Computed values

Formula  Symmetry  Case  Theory  Result  experimental value
L10 GaTi  No. 123  -  PBEsol  wavenumber of the lowest-lying optical phonon at the Brillouin zone centre (negative if imaginary) 199.8 1/cm; mean linear expansion coefficient α at 300 K 11.18 10⁻⁶/K; Grüneisen parameter at 300 K 1.661; C_p(300 K) 47.96 J/(mol K); entropy at 298.15 K 58.78 J/(mol K)  -
tetragonal HfSiSe (hafnium silicon selenide)  No. 129  -  PET-OMAD-S (machine-learned potential)  wavenumber of the lowest-lying optical phonon at the Brillouin zone centre (negative if imaginary) 91.24 1/cm; mean linear expansion coefficient α at 300 K 9.578 10⁻⁶/K; Grüneisen parameter at 300 K 1.506; C_p(300 K) 69.57 J/(mol K); entropy at 298.15 K 89.22 J/(mol K)  -
rhombohedral Al2AsP  No. 166  -  PBEsol  wavenumber of the lowest-lying optical phonon at the Brillouin zone centre (negative if imaginary) 138.7 1/cm; mean linear expansion coefficient α at 300 K 13.68 10⁻⁶/K; CTE perpendicular to c at 300 K 15.59 10⁻⁶/K; linear expansion coefficient α_∥c at 300 K 9.862 10⁻⁶/K; Grüneisen parameter at 300 K 1.782; C_p(300 K) 94.92 J/(mol K)  -
cubic VZn3  No. 221  at 4 GPa  PBEsol  wavenumber of the lowest-lying optical phonon at the Brillouin zone centre (negative if imaginary) 170.3 1/cm; mean linear expansion coefficient α at 300 K 10.83 10⁻⁶/K; Grüneisen parameter at 300 K 1.664; C_p(300 K) 95.48 J/(mol K); entropy at 298.15 K 118.52 J/(mol K)  -
MgAgSb  F-43m  -  PBEsol  wavenumber of the lowest-lying optical phonon at the Brillouin zone centre (negative if imaginary) 137.7 1/cm; mean linear expansion coefficient α at 300 K 16.17 10⁻⁶/K; Grüneisen parameter at 300 K 1.844; C_p(300 K) 74.28 J/(mol K); entropy at 298.15 K 118.89 J/(mol K)  linear thermal expansion coefficient 21 10⁻⁶/K (300 to 693 K, high-temperature powder X-ray diffraction)
cubic Ir2La  No. 227  -  PET-OMAD-S (machine-learned potential)  wavenumber of the lowest-lying optical phonon at the Brillouin zone centre (negative if imaginary) 52.73 1/cm; mean linear expansion coefficient α at 300 K 9.010 10⁻⁶/K; Grüneisen parameter at 300 K 2.174; C_p(300 K) 74.55 J/(mol K); entropy at 298.15 K 135.84 J/(mol K)  -
ScGaPAs  R3m  -  PBEsol  wavenumber of the lowest-lying optical phonon at the Brillouin zone centre (negative if imaginary) 45.04 1/cm; mean linear expansion coefficient α at 300 K 1.385 10⁻⁶/K; Grüneisen parameter at 300 K 0.172; C_p(300 K) 91.36 J/(mol K); entropy at 298.15 K 128.60 J/(mol K)  -
AlB2-type niobium diboride (NbB2)  No. 191  at 4 GPa  PET-OMAD-S (machine-learned potential)  wavenumber of the lowest-lying optical phonon at the Brillouin zone centre (negative if imaginary) 412.2 1/cm; mean linear expansion coefficient α at 300 K 8.079 10⁻⁶/K; CTE perpendicular to c at 300 K -0.155 10⁻⁶/K; linear expansion coefficient α_∥c at 300 K 24.55 10⁻⁶/K; Grüneisen parameter at 300 K 2.053; C_p(300 K) 50.01 J/(mol K)  NbB2 (P6/mmm) at ambient pressure: linear thermal expansion coefficient 8 10⁻⁶/K, linear thermal expansion coefficient 5.51 10⁻⁶/K (polycrystal, in the basal plane, 298 to 1023 K, high-temperature X-ray diffraction), linear thermal expansion coefficient 8.5 10⁻⁶/K (powder, along c, 300 K, high-temperature X-ray diffraction), heat capacity 49.41 J/(mol K) (298.16 K)
antifluorite rubidium sulfide (Rb2S)  No. 225  -  PET-OMAD-S (machine-learned potential)  wavenumber of the lowest-lying optical phonon at the Brillouin zone centre (negative if imaginary) 79.77 1/cm; mean linear expansion coefficient α at 300 K 31.16 10⁻⁶/K; Grüneisen parameter at 300 K 1.612; C_p(300 K) 76.59 J/(mol K); entropy at 298.15 K 143.43 J/(mol K)  standard entropy 134 J/(mol K) (cubic, 298 K)
pyrite-type ruthenium disulfide (RuS2)  -  -  PBEsol  wavenumber of the lowest-lying optical phonon at the Brillouin zone centre (negative if imaginary) 178.7 1/cm; mean linear expansion coefficient α at 300 K 5.953 10⁻⁶/K; Grüneisen parameter at 300 K 1.496; C_p(300 K) 62.19 J/(mol K); entropy at 298.15 K 55.77 J/(mol K)  heat capacity 62.2 J/(mol K) (pyrite type, 298 K), standard entropy 54.4 J/(mol K) (pyrite type, 298 K)
half-Heusler MgPtSb  -  -  PBEsol  wavenumber of the lowest-lying optical phonon at the Brillouin zone centre (negative if imaginary) 137.0 1/cm; mean linear expansion coefficient α at 300 K 11.33 10⁻⁶/K; Grüneisen parameter at 300 K 1.804; C_p(300 K) 73.08 J/(mol K); entropy at 298.15 K 109.11 J/(mol K)  -
cubic Ga3Li  No. 221  -  PBEsol  wavenumber of the lowest-lying optical phonon at the Brillouin zone centre (negative if imaginary) 97.01 1/cm; mean linear expansion coefficient α at 300 K 29.20 10⁻⁶/K; Grüneisen parameter at 300 K 1.925; C_p(300 K) 99.80 J/(mol K); entropy at 298.15 K 150.00 J/(mol K)  -